When RuCoSe4 (P21/c, no. 14) is calculated with DFT-r2SCAN, the zz component of the Co electric-field-gradient tensor in its principal axis system is -2.97 ×10²¹ V/m², the asymmetry parameter of the electric field gradient at Co is 0.20, the magnitude of e²qQ/h at the Co site is 30.2 MHz, the maximum cobalt nuclear quadrupole resonance (NQR) frequency is 6.44 MHz, the zz component of the Ru electric-field-gradient tensor in its principal axis system is -4.07 ×10²¹ V/m² and the asymmetry parameter of the electric field gradient at Ru is 0.57.
When ZrCoAl (Pnma) is calculated with DFT-r2SCAN, the real part of the dielectric constant at a wavelength of 633 nm is -1.1 and the imaginary part of the dielectric constant at a wavelength of 633 nm is 27.
When NiTi2Zr (Cmcm, no. 63) is calculated with DFT-r2SCAN, the zz component of the Zr electric-field-gradient tensor in its principal axis system is -5.72 ×10²¹ V/m², the asymmetry parameter of the electric field gradient at Zr is 0.39, the magnitude of e²qQ/h at the Zr site is 24.3 MHz, the maximum zirconium nuclear quadrupole resonance (NQR) frequency is 7.10 MHz, the zz component of the Ti electric-field-gradient tensor in its principal axis system is 3.49 ×10²¹ V/m² and the asymmetry parameter of the electric field gradient at Ti is 0.57.
When lithium thioantimonate(III) (Li3SbS3) (Pna21, no. 33) is calculated with DFT-r2SCAN (remark: signs depend on the cell's orientation), the piezo constant e15 is 0.02 C/m², the piezo constant e24 is -0.10 C/m², the piezo constant e31 is 0.17 C/m², the piezo constant e32 is -0.09 C/m² and the piezo constant e33 is -0.28 C/m².
We ran DFT-r2SCAN on Mg3CaBa4 (Pmmm, no. 47) and found that its spectral extent of optical hyperbolicity is 0.00 eV and its mean imaginary part of the interband dielectric function from 800 to 2500 nm is 28.
We ran HSE06 + SOC on AgIn2SbTe2 (Cmc21) and found that its intrinsic thermopower at 300 K is -334 μV/K, its intrinsic thermopower at 600 K is -203 μV/K and its intrinsic thermopower at 900 K is -158 μV/K.
We ran DFT-PBEsol on HfSc2N (Immm, no. 71) (+1.2% equibiaxial strain in (001)) and found that its mean atomic volume is 17.8 Å³/atom.
We ran r²SCAN, against HSE06's band edges on Sn_Ti in TiSi2O6 (C2/c, no. 15) and found that its depth of the donor charge transition level from the CBM is 4.27 eV and its distance of the deepest charge transition level from the closer band edge is 0.94 eV.
When AlIn3N3As (Pm, no. 6) (+2.4% equibiaxial strain in (100)) is calculated with DFT (LDA), the mean atomic volume is 17.0 Å³/atom.
When GaFe2Zr2 (P4/mbm, no. 127) is calculated with r²SCAN + SOC, the orbital contribution to the Fe magnetic moment with spins oriented along the c axis is 0.047 Bohr magnetons and the Fe orbital moment for magnetization along the a axis is 0.050 Bohr magnetons.
We ran r²SCAN+rVV10 on the (001) facet of ZnMg2Rb3As3 (Pmmn, no. 59) and found that its surface semilocal IP is 1.57 eV and its surface electron affinity (semilocal DFT) is 0.08 eV.
When Cr2MnZnN (Amm2) is calculated with DFT-r2SCAN, the enthalpy of formation is -0.34 eV/atom.
Experiment gives unstrained Nb5Ba2O9 (P4/mmm) a volume of 13.29 Å³/atom (diffraction). When Nb5Ba2O9 (P4/mmm, no. 123) (+2% equibiaxial strain in (001)) is calculated with r²SCAN+SOC, the mean atomic volume is 13.7 Å³/atom.
When SbAl4BAs6 (P3m1, no. 156) is calculated with DFT-HSE06 (remark: doubtful: it includes the strain energy of another functional's geometry), the enthalpy of formation is -0.21 eV/atom.
Measurements on In2Te3 (F-43m) find a static permittivity of 16 (298 K). When indium sesquitelluride (In2Te3) (I41md, no. 109) is calculated with r²SCAN and r²SCAN+rVV10, the static dielectric constant is 9.3.
When CrCl3 (P3212) is measured, the volume is 22.60 Å³/atom (diffraction). We ran r²SCAN+U+rVV10 on monoclinic chromic chloride and found that its mean atomic volume is 22.3 Å³/atom.
When the (113) surface of La2NiO4 (P42/ncm) is calculated with r²SCAN+U, the specific surface energy is 1.19 J m⁻².
When IrBaLi (P-6m2, no. 187) is calculated with DFT-r2SCAN, the net magnetic moment μ is 0.00 μB per atom.
We ran DFT (LDA) on Vac_Hg^0 (site 4 of 4) in Zn2Hg2SeTe3 (Pm, no. 6) (32-atom simulation cell) and found that its computed energy separation between the highest filled and lowest empty states is 0.000 eV.
We ran DFT-r2SCAN on ZrHf2Ba3O9 (P-3m1, no. 164) and found that its enthalpy of formation is -3.63 eV/atom.
When Sn6Pd6Ca (Immm, no. 71) is calculated with DFT-r2SCAN, the N(EF) with SOC is 0.43 per eV per atom.
We ran r²SCAN+rVV10 on cubic CdF2 (110)/cubic ZnSe (110) and found that its work of separation per unit area is 1.16 J m⁻², its shortest nearest-neighbor distance across the interface is 1.97 Å and its dipole potential step across the interface is -0.528 eV.
When matlockite-type barium hydride chloride is calculated with DFT-r2SCAN, the ε_inf is 3.39, the ε_ionic is 5.18, the real part of the refractive index is 1.84, the refractive index anisotropy (Δn) is 0.013, the sub-bandgap reflectance is 0.088 and the αe is 7.42 Å³ per formula unit.
We ran DFT-r2SCAN on NpZrC2 (R-3m) (no spin) and found that its mean atomic volume is 13.7 Å³/atom.